First-principles data

1. zirconium cobalt germanide (ZrCo₂Ge) [Immm]: PBEsol+DMFT Sommerfeld coefficient γ 27.732 mJ/(mol K²)
2. 2H-VSe₂: PBEsol+DMFT Sommerfeld coefficient γ 15.222 mJ/(mol K²)
3. barium iron rhodium phosphide (BaFeRhP₂) [I4̄m2]: PBEsol+DMFT Sommerfeld coefficient γ 5.590 mJ/(mol K²)
4. magnesium titanium carbide (MgTi₂C) [R3̄m]: PBEsol+DMFT Sommerfeld coefficient γ 6.608 mJ/(mol K²)
5. Ti-Cu-Al compound Ti₂CuAl [P4/mmm]: PBEsol+DMFT Sommerfeld coefficient γ 16.484 mJ/(mol K²)
6. Ru3CoPt2Ni2 [Pmmm]: PBEsol+DMFT Sommerfeld coefficient γ 58.288 mJ/(mol K²)
7. lanthanum nickel germanide (LaNiGe) [I4₁md]: PBEsol+DMFT Sommerfeld coefficient γ 6.264 mJ/(mol K²)
8. Ca2MgCo2 [Immm], on the lattice of Ca2MgRh2: PBEsol+DMFT Sommerfeld coefficient γ 47.505 mJ/(mol K²)
9. Rh-Co compound Rh₃Co₄ [R3m]: PBEsol+DMFT Sommerfeld coefficient γ 73.50 mJ/(mol K²)
10. magnesium vanadium germanide (MgVGe) [P4/nmm]: PBEsol+DMFT Sommerfeld coefficient γ 4.584 mJ/(mol K²)
11. titanium carbide (Ti₆C₅) [C2/m], (110) face, 4.4 Å thick: PBEsol+DMFT Sommerfeld coefficient γ 29.30 mJ/(mol K²)
12. Mg-Co-Ga compound Mg₂Co₂Ga₃ [C2/m]: PBEsol+DMFT Sommerfeld coefficient γ 13.118 mJ/(mol K²)
13. Sr2NiP [Amm2], on the lattice of Ca2NiP: PBEsol+DMFT Sommerfeld coefficient γ 6.644 mJ/(mol K²)
14. Nb₃S₂Te₄ [P3m1]: PBEsol+DMFT Sommerfeld coefficient γ 33.309 mJ/(mol K²)
15. Sc-Ti-Ag compound ScTiAg [P4/nmm]: PBEsol+DMFT Sommerfeld coefficient γ 8.127 mJ/(mol K²)
16. Cr-Rh-Au compound CrRh₆Au [P4/mmm]: PBEsol+DMFT Sommerfeld coefficient γ 29.032 mJ/(mol K²)
17. orthorhombic LaTiO₃, under +6.75% shear between [010] and [001]: PBEsol+DMFT Sommerfeld coefficient γ 11.135 mJ/(mol K²)
18. Ti2FeZn3 [R-3m]: PBEsol+DMFT Sommerfeld coefficient γ 22.056 mJ/(mol K²)
19. Ti3Si [Fm-3m]: PBEsol+DMFT Sommerfeld coefficient γ 32.696 mJ/(mol K²)
20. Ta-Nb-Rh compound TaNb₂Rh₃ [P4/mmm]: PBEsol+DMFT Sommerfeld coefficient γ 12.138 mJ/(mol K²)
21. Y-Rh-Al-Ga compound YRh₂AlGa [Fmm2]: PBEsol+DMFT Sommerfeld coefficient γ 6.045 mJ/(mol K²)
22. Mo-Co compound MoCo₈ [I4/mmm], (110) face, 15.8 Å thick: PBEsol+DMFT Sommerfeld coefficient γ 92.79 mJ/(mol K²)
23. titanium carbide (TiC) [P6₃/mmc], under 8 GPa: PBEsol+DMFT Sommerfeld coefficient γ 1.344 mJ/(mol K²) [lab value: TiC (B1 (NaCl type), Fm-3m) at ambient pressure: Sommerfeld coefficient 0.51 mJ/(mol K²)]
24. V-Ru-Co-Ga compound VRuCoGa [F4̄3m]: PBEsol+DMFT Sommerfeld coefficient γ 28.948 mJ/(mol K²)
25. W-Ir-Co compound WIr₂Co [Amm2]: PBEsol+DMFT Sommerfeld coefficient γ 11.240 mJ/(mol K²)
26. Sc-Co-Ga compound Sc₂CoGa [P4/mmm]: PBEsol+DMFT Sommerfeld coefficient γ 10.652 mJ/(mol K²)
27. lanthanum zirconium cobalt germanide (LaZrCo₂Ge₂) [P3̄m1]: PBEsol+DMFT Sommerfeld coefficient γ 12.288 mJ/(mol K²)
28. gadolinium iron boride (GdFe₂B₂) [I4/mmm]: PBEsol+DMFT Sommerfeld coefficient γ 24.210 mJ/(mol K²)
29. Mo3Ag [Pm-3n]: PBEsol+DMFT Sommerfeld coefficient γ 7.380 mJ/(mol K²)
30. Ni-Sn compound Ni₃Sn [I4/mmm]: PBEsol+DMFT Sommerfeld coefficient γ 7.296 mJ/(mol K²) [lab value: Ni3Sn (P63/mmc): Sommerfeld coefficient 9 mJ/(mol K²) (from the heat capacity, on a polycrystal)]
31. SrNi2Ga2 [P4/nmm]: PBEsol+DMFT Sommerfeld coefficient γ 8.765 mJ/(mol K²)
32. BaNi3 [R-3m]: PBEsol+DMFT Sommerfeld coefficient γ 17.156 mJ/(mol K²)